In experiments on Al2Mn3Si3O12 (Ia-3d), the shear modulus is 96.3 GPa (spessartite, garnet, single crystal, 298 K, 95 mol% spessartite), the Poisson's ratio is 0.274 (garnet, single crystal, 298 K, Hill average of single-crystal constants, resonance), the C11 is 309.5 GPa (spessartite, garnet, single crystal, 298 K, 95 mol% spessartite) and the C12 is 113.5 GPa (spessartite, garnet, single crystal, 298 K, 95 mol% spessartite). spessartine garnet Al2Mn3Si3O12 was studied in r2SCAN+rVV10, where its polycrystalline shear modulus G equals 95.2 GPa, its effective isotropic Young modulus Y equals 243 GPa, its aggregate Poisson's ratio equals 0.278, its c11 equals 315 GPa, its c12 equals 117 GPa and its c13 equals 117 GPa.

In the lab, undoped TiSr2O4 (I4/mmm) shows a band gap of 3.52 eV (powder, 295 K, diffuse reflectance). Within r2SCAN, substitutional Ru on the Ti site in Ruddlesden-Popper TiSr2O4 in #139 (sublattice concentration 1/5) is found to have a calculated width of the largest electronic gap close to EF of 0.905 eV and a calculated ε(lowest unoccupied) − ε(highest occupied) of 0.559 eV.

Within r2SCAN with HSE06 band edges, substitutional La on the Ca site in orthorhombic Ga6Ca5O14 in #36 (4a site, fractional coordinates 0, 0.03, 0, growth limit where the defect forms most readily) is found to have a formation energy (charge +1, Fermi level at VBM) of -3.82 eV and a formation energy (charge -1, Fermi level at VBM) of 5.45 eV.

orthorhombic AlInTl2S4 in #31 was studied in r2SCAN+rVV10, where its energy of exfoliation equals 14.8 meV/Å², its E_exf equals 44 meV atom⁻¹ and its exfoliation energy E_exf referenced to a more stable stacking sequence equals 23.0 meV/Å².

Within r2SCAN+rVV10, rhombohedral ScBiSe3 in #160 is found to have a mean Bader atomic volume of scandium of 11.1 Å3, a mean Bader atomic volume of bismuth of 23.6 Å3 and a mean Bader atomic volume of selenium of 32.5 Å3.

Within r2SCAN+U+rVV10, CsMgTiI6 in C2 is found to have an electron DOS mass mde of 5.5 m₀, an electron effective density of states (Nc) at room temperature of 3.3e+20 per cm³, an energy of the next same-spin conduction band above the lowest conduction band of 0.08 eV, an E_CBM(opposite spin) − E_CBM of 0.70 eV, a hole effective mass mp* of 5.8 m₀ and a hole density-of-states effective mass of 4.9 m₀.

Within r2SCAN+rVV10, monoclinic GaTeF in #6 is found to have a per-atom electron population of the occupied Te(5p) states of 4.0, an occupied Te 5p band center relative to the valence band maximum of -1.93 eV, a per-atom electron population of the occupied F(2p) states of 5.6 and an occupied F 2p band center relative to the valence band maximum of -3.83 eV.

MgGaRhO4 in P4122 was studied in r2SCAN, where its Ga–O nearest-neighbor distance equals 1.86 Å, its Rh–O nearest-neighbor distance equals 2.04 Å and its Mg–O nearest-neighbor distance equals 2.05 Å.

Within HSE06, Al on Ti's site next to F on O's site in rutile TiO2 in P42/mnm (remark: sensitive to the host's soft mode) is found to have a binding energy of the complex (isolated defects minus complex) for Al(Ti)^{×} + F(O)^{•} ⇌ (Al(Ti)–F(O))^{•} of 0.11 eV, a binding energy of the complex (isolated defects minus complex) for Al(Ti)′ + F(O)^{•} ⇌ (Al(Ti)–F(O))^{×} of 0.13 eV and a binding energy of the complex (isolated defects minus complex) for Al(Ti)′ + F(O)^{×} ⇌ (Al(Ti)–F(O))′ of 0.09 eV.

tetragonal BaSb2O6 in #123 (+1% (001) biaxial strain) was studied in PBEsol, where its lowest zone-center optical phonon frequency (negative if imaginary) equals 104.4 cm⁻¹.

Within r2SCAN, rhombohedral V4Ca6BaO17 in #166 (remark: has imaginary modes) is found to have a wavenumber of the most imaginary phonon mode of -69 cm⁻¹, a frequency of the highest phonon mode of 947 cm⁻¹ and a highest zone-centre LO frequency of 947 cm⁻¹.

monoclinic NiLaF5 in #15 was studied in r2SCAN+U, where its net magnetization equals 0.00 μ_B/atom.

trigonal Mo2TeSe3 in #156 was studied in r2SCAN+rVV10, where its formation energy per atom equals -0.62 eV/atom.

Within r2SCAN+rVV10, P4/nmm SnO(001) on Fm-3m GeTe(100) is found to have a work per unit area to separate the interface into two free surfaces of 0.30 J m-2, a shortest interatomic distance across the interface of 3.66 Å and a dipole-induced potential shift at the interface of -0.12 eV.

In experiments on undoped GaCuTe2 (chalcopyrite, I-42d), the band gap is 1.18 eV. Within vdW-DF2, substitutional Sb on the Ga site in chalcopyrite GaCuTe2 (sublattice concentration 1/10) is found to have a calculated width of the largest electronic gap close to EF of 0.341 eV and a calculated ε(lowest unoccupied) − ε(highest occupied) of 0.341 eV.

tetragonal Cr2AgYO8 in #82 was studied in r2SCAN, where its basal-plane hole effective mass equals 4.8 m₀.

orthorhombic CuTiB in #63 was studied in r2SCAN, where its D_calc equals 6.27 g/cm³, its cohesive energy per atom equals 5.56 eV/atom and its N(EF) equals 0.333 per eV per atom.

tetragonal NiO in #131 was studied in SCAN+rVV10, where its N(E) within ~0.4 eV of EF equals 0.334 states/eV per atom.

Cs2GeS4 in C2/m (at 300 K) was studied in r2SCAN+rVV10, where its percentage ratio of third-order to harmonic forces under classical thermal sampling equals 22, its four-phonon share of heat-carrying phonon scattering in per cent equals 11 and its Wigner coherence term as a percentage of total κL equals 13.

Sc2HfCo2 in C2/c was studied in r2SCAN, where its elastic modulus c11 equals 171 GPa, its elastic modulus c12 equals 78.4 GPa, its elastic modulus c13 equals 92.9 GPa, its elastic modulus c22 equals 127 GPa, its elastic modulus c23 equals 82.9 GPa and its elastic modulus c33 equals 159 GPa.

Within r2SCAN+rVV10 shifted to the HSE06 gap, monoclinic BiTlCs2 in #11 is found to have a calculated absorption onset relative to the band gap of 0.12 eV, a photon energy hν at the 10 per micron onset of direct absorption of 1.43 eV, a direct contribution to the absorption coefficient at 589 nm of 29 per μm and an ideal solar conversion efficiency of a 0.5 micron thick PV cell without phonon-assisted absorption of 20.0 %.

Within r2SCAN+rVV10, SiAlYOxNy glass (Si:Al:Y = 65:30:5, O:N = 45:55) (remark: a learned potential made the glass) is found to have a material density of 3.019 g/cm³, a Young's modulus of 162.939 GPa, an average cation coordination of 4.169, a mean bond length ⟨d⟩ of 1.802 Å and a formation energy per atom of -1.959 eV/atom.

Within r2SCAN, monoclinic Al2La3Si4 in #12 is found to have a per-atom electron population of the occupied La(5d) states of 2.3, a mean energy of the filled lanthanum 5d states measured from the Fermi level of -2.56 eV, a per-atom electron population of the occupied La(4f) states of 0.2, a mean energy of the filled lanthanum 4f states measured from the Fermi level of -1.89 eV, a per-atom electron population of the occupied Al(3p) states of 1.9 and a mean energy of the filled aluminum 3p states measured from the Fermi level of -4.11 eV.

Measurements on Ga2Se3 (phase not stated) find a band gap of 1.98 eV. orthorhombic Ga2Se3 in Imm2 was studied in PBE0, where its calculated energy band gap equals 2.24 eV.